InRh2Ti (space group P4/mmm) by PBEsol -> lowest optical phonon frequency at Γ (imaginary shown as negative) 122.5 cm^-1
CoCr2Ir (space group Pmm2) by r2SCAN -> V_zz at the Co nucleus 1.92 ×10²¹ V/m², Co quadrupolar asymmetry parameter η_Q 0.56, absolute value of eQV_zz/h at the cobalt nucleus 19.5 MHz, highest nuclear quadrupole resonance frequency of cobalt 4.04 MHz
NaCrSi2O6 (space group C2/c) by r2SCAN+D3 -> μ_spin(Cr) 2.40 μ_B; vs lab value: ordered moment 2.3 μB (for Cr)
4H-germanium, -2.4% axial strain in the [11-20] direction by QSGW (remark: doubtful) -> calculated band gap 0.5 eV
amorphous HfO2/Lu3Au interface by r2SCAN (remark: a learned potential made the glass; this method failed a lab check: effective work function on HfO₂) -> effective gate work function φ_m,eff 3.32 eV
Ba2F18Ni7 (space group P-1) by r2SCAN+U -> single-axis rms displacement u_rms (Ba, 0 K) 0.038 angstrom, single-axis rms displacement u_rms (Ni, 0 K) 0.040 angstrom, single-axis rms displacement u_rms (F, 0 K) 0.060 angstrom
Si3Sn (space group R-3m), biaxial ε_∥ = +3%, (0001) plane by r2SCAN -> average volume per atom 25 Å3/atom
CuN2NiSr2 (space group Pmmm) by r2SCAN -> σ_abs/V for a small spherical nanoparticle in water at λ = 400–700 nm 15 μm²/μm³, σ_abs/V for a small spherical nanoparticle in water at λ = 700–1350 nm 11 μm²/μm³
MoO3 (molybdic anhydride) (space group P63/m), substitutional F impurity at the O site, lattice site 6h, frac. coords 0.01 0.28 0.25, host decomposition products as atomic reservoirs by r2SCAN with HSE06 band edges (remark: further charges may be stable) -> ΔE_f(q = +1) with the Fermi energy at the VBM -1.77 eV, ΔE_f(q = 0) with the Fermi energy at the VBM 0.70 eV
AlSi3Sr2 (space group Imm2) by r2SCAN -> ρλ along the worst axis 31.1 ×10⁻¹⁶ Ω m²
palmierite-type Ba3Nb2O8, -3% biaxial strain in (10-10), no Poisson relaxation by HSE06 -> calculated band gap 6.3 eV
fluorite-type strontium dichloride (space group Fm-3m), -0.8% axial strain in the [110] direction by G0W0+BSE -> binding energy E_b of the lowest-energy direct exciton 0.762 eV, BSE refractive index at 589 nm 1.776; vs lab value: unstrained SrCl2 (Fm-3m): refractive index 1.65 (at 589 nm)